compound & space group & system & theory & remark & mean atomic volume [A^3/atom] & measured \\
\hline
Ta4Ti2C3 & P31m & - & hybrid DFT (HSE06) & - & 13.5 & - \\
trigonal InAlRuO6 & #163 & - & DFT (r2SCAN) & - & 10.8 & - \\
Nb0.25Y0.75B2 & P6/mmm & random alloy & DFT (r2SCAN) & - & 11.2 & - \\
tetragonal HfNbCu2 & #99 & - & DFT (r2SCAN) & - & 15.7 & - \\
K2PaU3O12 & R-3m & - & DFT (r2SCAN) & - & 19.8 & - \\
Th2Mg2C3 & I213 & - & r2SCAN+rVV10 & - & 17.8 & - \\
orthorhombic Hf4Fe4Cu2Rh2AlIn3 & #42 & +0.5% equibiaxial strain in (001) & DFT (r2SCAN) & doubtful & 15.9 & - \\
tetragonal LuCoIrGe2 & #119 & -0.75% equibiaxial strain in (001) & r2SCAN+SOC & - & 16.0 & - \\
monoclinic Na3AlF6 & - & - & PET-OMat (a learned potential that was trained on PBE), at its own relaxed structure and not DFT's & - & 12.2 & volume = 11.75 Å³/atom (diffraction) \\
CaPd2Sn & C2/m & - & DFT (PBEsol) & - & 20.5 & - \\
triclinic ZrSnPt2Se8 & #1 & - & rev-vdW-DF2 & - & 23.7 & - \\
monoclinic LiFe(SO4)2 & #4 & - & r2SCAN+U & - & 11.3 & - \\
SrPbZn2O2S2 & P3m1 & - & r2SCAN+rVV10 & - & 19.1 & - \\
orthorhombic Ti2Mn2Sn & #65 & - & DFT (r2SCAN) & - & 17.3 & - \\
tetragonal Ti2FePt9 & #123 & - & DFT (r2SCAN) & - & 14.9 & - \\
cubic Nb6AlTe & #200 & - & DFT (r2SCAN) & - & 17.9 & - \\
Hf3TaO & Pm-3m & - & hybrid DFT (HSE06) & - & 17.5 & - \\
tetragonal KLaMgTeO6 & #82 & - & HSEsol & - & 12.1 & - \\
monoclinic La3Mg2TaO9 & #14 & - & hybrid DFT (HSE06) & - & 12.7 & - \\
rhombohedral Zr2VMo & #166 & - & MACE-MPA-0 (machine-learned potential) & - & 18.7 & - \\
zinc-blende BeTe & - & - & DFT (r2SCAN) & - & 22.6 & - \\
monoclinic (N2H6)Br2·2H2O & #14 & - & r2SCAN+rVV10 & - & 10.2 & volume = 10.50 Å³/atom (223 K, diffraction) \\
SrRhGa6 & P4/mmm & - & DFT (PBEsol) & - & 18.8 & - \\
orthorhombic TaRhB3 & #63 & - & DFT (r2SCAN) & - & 9.4 & - \\